First-principles data

Calculations on LaAgO2 in R-3m, rhombohedral with hybrid DFT (HSE06) yield a calculated bandgap of 4.21 eV.

With r2SCAN+rVV10, we obtain for trigonal TiSe2(0001) on top of cubic BaF2(110) (remark: this method failed a lab check: work of separation) a W_sep of 0.25 J m-2.

With DFT (r2SCAN), we obtain for the (120) surface of ScSbO3 in Pmmn, orthorhombic (remark: perhaps lowered by a distortion) a surface energy σ of 0.17 J m-2.

Calculations on HfSn2TiS8 in C2/m, monoclinic with DFT-PBEsol yield a V/N of 22.0 Å³/atom.

Calculations on MgAsF5 in Immm, orthorhombic with DFT-PBEsol yield a V/N of 13.6 Å³/atom.

With DFT (r2SCAN), we obtain for Sr2Pd3Al4Ge in P-4m2, tetragonal a density of states at the Fermi level of 0.51 per eV per atom.

With r2SCAN with HSE06 band edges, we obtain for TiPt3 on Ge(001) (remark: this method failed its lab check) an n-type Schottky barrier of 0.43 eV and a p-type Schottky barrier of 0.22 eV.

Calculations on La2SnAs4 in P-4m2, tetragonal with r2SCAN+rVV10 yield a nearest-neighbour Sn–As distance of 2.82 Å, a nearest-neighbour As–As distance of 2.86 Å and a nearest-neighbour La–As distance of 3.11 Å.

Calculations on MnFe(PO4)2 in P21/m, monoclinic with r2SCAN+U yield a formation energy from the elements of -2.26 eV/atom.

Calculations on C6H10Cl2N2O in P-1, triclinic with r2SCAN+rVV10 yield a modulus of elasticity in shear of 7.2 GPa, a Young modulus of 19.1 GPa, a Poisson's ratio of 0.33, a ρ of 1.61 g/cm3, an incompressibility K of 16.5 GPa and an A^U of 3.0.

Calculations on Fr2LiCeI6 in Fm-3m with r2SCAN+U yield an energy above the convex hull of 0.0 meV per atom and a ρ of 4.91 g/cm3.

With DFT (r2SCAN), we obtain for Sr3Ag4Zn4 in Immm, orthorhombic (remark: metallic, and in good metals electrons carry most of the heat) a Pugh's ratio B/G of 3.11, a P-wave velocity VP of 3.36 km s⁻¹, a shear-wave speed cs of 1.59 km s⁻¹, a mean sound velocity vm of 1.79 km s⁻¹, a Debye temperature θD of 185 K and a glass limit of κ_lat of 0.44 W/(m K).

With DFT (r2SCAN), we obtain for the (011) surface of Y3Ga9Al2 in Immm, orthorhombic (top layer half a layer of Ga, then Ga and Y) a work function of 4.25 eV.

Calculations on AgInP2SeS5 in P1, triclinic with HSE06+D3 yield a calculated Eg^dir of 2.569 eV and a hole effective mass (harmonic mean over directions) of 0.953 m0.

With vdW-DF-cx, we obtain for CdNiC2O6 in R-3, rhombohedral ((0001) biaxial strain, ε = +2%) a calculated bandgap of 1.48 eV.

Calculations on Sr3In3Ge2TaO14 in P321 with WC yield an electron band mass of 0.39 m0.

With DFT (r2SCAN), we obtain for Sm3Si6N11 in P4bm, tetragonal a frequency ω of the strongest infrared-active mode of 866 1/cm, an integrated intensity of the strongest infrared absorption band of 3062 km/mol, an infrared intensity sum of 25820 km/mol and an ωLO,max of 1201 1/cm.

Calculations on Ca4CdPb2 in R-3m, rhombohedral with DFT (r2SCAN) yield a VRH shear modulus G of 24.29 GPa, a Hill-averaged Young's modulus of 58.50 GPa, a single-crystal elastic constant C11 of 66.37 GPa, a single-crystal elastic constant C12 of 17.54 GPa, a single-crystal elastic constant C13 of 15.72 GPa and a single-crystal elastic constant C33 of 65.94 GPa.

Calculations on Ca vacancy in CaAl2O4 in P21/m with r2SCAN with HSE06 band edges yield a spectral width of the emission at T = 300 K (e⁻ capture, initial q = -1) of 0.76 eV.

Calculations on CB electrons in Sn(PF6)F in P1, triclinic with HSE06+SOC yield a thermoelectric power (TEP) at 300 K with doping of 1e+18 per cubic centimetre of -563 μV K⁻¹, a thermoelectric power (TEP) at 300 K with doping of 1e+19 per cubic centimetre of -366 μV K⁻¹, a thermoelectric power (TEP) at 300 K with doping of 1e+20 per cubic centimetre of -179 μV K⁻¹ and a thermoelectric power (TEP) at 300 K with doping of 1e+21 per cubic centimetre of -57 μV K⁻¹.

Calculations on Pd4Pt2In in C2/m, monoclinic with DFT (r2SCAN) yield an average Bader volume of Pd of 15.3 Å³, an average Bader volume of Pt of 16.9 Å³ and an average Bader volume of In of 13.9 Å³.

Calculations on γ-indium monoselenide (ε_[1-100] = +1%, uniaxial) with r2SCAN+D3(BJ) yield a V/N of 29.7 Å³/atom.

With r2SCAN+rVV10, we obtain for As2TeS2 in P21/c, monoclinic a V/N of 25.9 Å³/atom.

With PBEsol on HSE06 bands, we obtain for positive charge carriers (holes) in ilmenite-type zinc metatitanate (remark: Along at least one direction, the mobility isn't converged; The power factor isn't converged with the carriers' mesh of wavevectors) an effective density of states N_eff at 300 K of 35 ×10¹⁹ per cm³, a modelled thermoelectric power at 1 × 10¹⁸ carriers/cm³ and 300 K of 670 μV K⁻¹, a highest model-predicted power factor (PF) at 300 K of 18 μW/(cm K²), an electronic contribution to the dielectric constant of 4.90, a static dielectric constant of 25.9 and an energy of the highest-frequency phonon mode of 98 meV.

With r2SCAN+U with the gap of HSE06, with independent particles, we obtain for Nd2WO6 (neodymium oxytungstate) in P2/c, monoclinic an extinction coefficient k of the film at 193 nm of 0.99 and an optical constant n of the film at a wavelength of 193 nm of 2.26.

When CsNO3 (P31) is measured, the bulk modulus is 19.2 GPa. With r2SCAN+rVV10, we obtain for CsNO3 in R3m a bulk modulus B of 20 GPa.

Calculations on C18H15NO5 in Cc, monoclinic with r2SCAN+rVV10 yield an electron band mass of 20.00 m0.

When MoO2 (P42/mnm) is measured, the volume is 11.02 Å³/atom (diffraction). Calculations on rutile MoO2 in P42/mnm with PET-OMat-S (machine-learned potential) yield a V/N of 12.0 Å³/atom.

With DFT (r2SCAN), we obtain for HfInN2 in P4/mmm a ρ of 10.74 g/cm3, a mean NN distance of 2.302 Å, an average distance from Hf to its 6 nearest neighbors of 2.316 Å and an average distance from In to its 6 nearest neighbors of 2.316 Å.

With DFT (r2SCAN), we obtain for ZrCoNi2 in P4/mmm, tetragonal a magnetic moment at the Zr site of -0.16 μ_B, a magnetic moment at the Co site of 0.88 μ_B and a magnetic moment at the Ni site of 0.16 μ_B.

Calculations on Mg2RuIn in Imm2, orthorhombic with DFT-PBEsol yield a ρ(300 K) of 43.2 μΩ cm.

With r2SCAN+rVV10, we obtain for NiTiTe2 in Pmna, orthorhombic a nearest-neighbour Ni–Ni distance of 2.47 Å, a nearest-neighbour Ni–Te distance of 2.52 Å and a nearest-neighbour Ni–Ti distance of 2.55 Å.